Simulation summary

We ran r²SCAN+rVV10 with independent particles and HSE06's gap, where absorption reaches 1 per μm on hexagonal LaBr$_3$ (on the r2SCAN+rVV10 structure) and found that its theoretical optical gap is 4.73 eV. As measured, LaBr3 (P63/m) has a band gap of 5.9 eV.